Q: What does RPBE give for trigonal Pb5Ge3O11 (P3, no. 143)?
A: The volume is 19.4 Å³/atom.
Measurements on it find a volume of 16.76 Å³/atom (diffraction).

Q: What does PET-OMAD-S (machine-learned potential) give for tetragonal ordered Hg0.2Cd0.8Se (I-4, no. 82)?
A: The shear modulus (Hill average) is 14.72 GPa, the Young's modulus (Hill average) is 40.28 GPa, the elastic constant C11 is 67.00 GPa, the elastic constant C12 is 40.84 GPa, the elastic constant C13 is 45.63 GPa and the elastic constant C33 is 61.95 GPa.

Q: What does DFT (r2SCAN) give for monoclinic Na2NpO2F4 (C2/m, no. 12)?
A: The volume is 14.0 Å³/atom.

Q: What does r²SCAN+rVV10 give for a neutral O vacancy defect (Vac_O) (site 1 of 2) in rhombohedral LiGaMn2O6 (R3, no. 146) (40-atom cell, from the pure elements) (remark: doubtful: it includes the strain energy of another functional's geometry)?
A: The formation energy is 3.99 eV.